| formula | space group | system | method | remark | result | experimental value |
|---|---|---|---|---|---|---|
| Chevrel phase NaMo6S8 | - | - | r2SCAN | - | crystallographic density Dx 5.10 g/cm^3; formation energy with respect to competing phases 5 meV atom⁻¹; cohesive energy of the solid 4.79 eV/atom; density of states at the Fermi energy 0.55 per eV per atom | - |
| Rb2PbF6 | P63mc | - | r2SCAN | - | static dielectric constant κ 7.1 | - |
| Hf9Re4Se | P63/mmc | - | r2SCAN | - | crystallographic density Dx 14.55 g/cm^3; formation energy with respect to competing phases -15 meV atom⁻¹; cohesive energy of the solid 6.86 eV/atom; density of states at the Fermi energy 0.60 per eV per atom | - |
| LaAgO2 | R-3m | +2% uniaxial strain along [0001] | HSE06@PBE | - | calculated Eg^dir 4.590 eV | - |
| ordered Cs0.25Rb0.75I | Pm-3m | - | LDA | - | V/N 47.0 Å^3/atom | - |
| TcOsAl2 | Fm-3m | - | r2SCAN | - | V/N 13.7 Å^3/atom | - |
| NiRhAl | P3m1 | - | MACE-MPA-0 (machine-learned potential) | - | minimum optical phonon frequency ω_min at the Γ point (imaginary modes negative) 97.22 cm-1 | - |
| ordered Hf0.25Zr0.75Se2 | P-4m2 | - | HSE06@PBE | - | calculated Eg^dir 1.275 eV | - |
| matlockite-type BaFCl | P4/nmm | at 3 GPa | PBEsol | without LO-TO splitting | highest optical phonon frequency at Γ 303 cm-1 | - |
| cubic antiperovskite Mg3SbN | - | - | r2SCAN | - | optical dielectric constant calculated with r2SCAN 10.39 | - |
| vacancy-ordered double perovskite Cs2HfCl6 | - | start: r²SCAN | G0W0@r2SCAN | - | smallest direct quasiparticle gap from G0W0 on top of r2SCAN 7.17 eV; energy of the minimum direct gap above Eg in r²SCAN-based G₀W₀ 0.00 eV | optical gap 5.6 eV (powder, photoluminescence excitation maximum of the intrinsic 375 nm emission) |
| LaCuAl3 | I4mm | - | PBE | - | heat of formation -0.48 eV/atom | - |
| ZrGeTe4 | Cmc21 | - | PBE | - | crystallographic density Dx 5.80 g/cm^3; formation energy with respect to competing phases -22 meV atom⁻¹; cohesive energy of the solid 3.79 eV/atom | - |
| CsTaF6 | R-3 | - | r2SCAN+rVV10 | - | calculated minimum direct band gap 7.16 eV | - |
| Ba3CoO4 | P21/m | - | r2SCAN+U | - | magnetic moment per atom 0.38 μ_B/atom | - |
| Li2ZnTiO4 | Pm | - | HSE06 | - | calculated minimum direct band gap 4.81 eV; crystallographic density Dx 3.51 g/cm^3; formation energy with respect to competing phases 90 meV atom⁻¹ | - |
| rock-salt RbI | - | at 2 GPa | PBEsol | doubtful | average linear thermal expansion coefficient at 300 K 20.56 10⁻⁶/K; mean Gruneisen parameter ⟨γ⟩ (300 K) 1.327 | RbI (Fm-3m) at ambient pressure: Grüneisen parameter 1.51 (300 K); RbI (NaCl structure, Fm-3m) at ambient pressure: linear thermal expansion coefficient 38.8 10⁻⁶/K (300 K, X-ray) |
| MgAuSb | F-43m | - | PBEsol | - | bulk modulus 80 GPa | - |
| cubic ReO3 | Pm-3m | - | r2SCAN | - | DOS near EF (about ±0.2 eV) 0.213 states/eV per atom; Fermi-surface average of vF 8.926 10⁵ m/s | - |
| HfNbN | P3m1 | - | PBEsol | without LO-TO splitting | highest optical phonon frequency at Γ 537 cm-1 | - |
| K2Mg2W2O9 | P321 | - | r2SCAN+rVV10 | - | crystallographic density Dx 5.31 g/cm^3; formation energy with respect to competing phases 23 meV atom⁻¹; cohesive energy of the solid 5.77 eV/atom | - |
| Rb2Pd3Se4 | Fmmm | - | r2SCAN+rVV10, averaged at 300 K | - | average effective mass of holes 1.54 m₀ | - |
| Zn2Ni3OsO8 | R-3m | - | r2SCAN | - | V/N 10.5 Å^3/atom | - |
| BeZnS2 | P-4m2 | - | PBEsol | - | minimum optical phonon frequency ω_min at the Γ point (imaginary modes negative) 142.4 cm-1; relative permittivity εr (electronic contribution, averaged over directions) 5.737; average linear thermal expansion coefficient at 300 K 6.491 10⁻⁶/K; α⊥c(300 K) 6.372 10⁻⁶/K; αc at 300 K 6.728 10⁻⁶/K; mean Gruneisen parameter ⟨γ⟩ (300 K) 0.828 | - |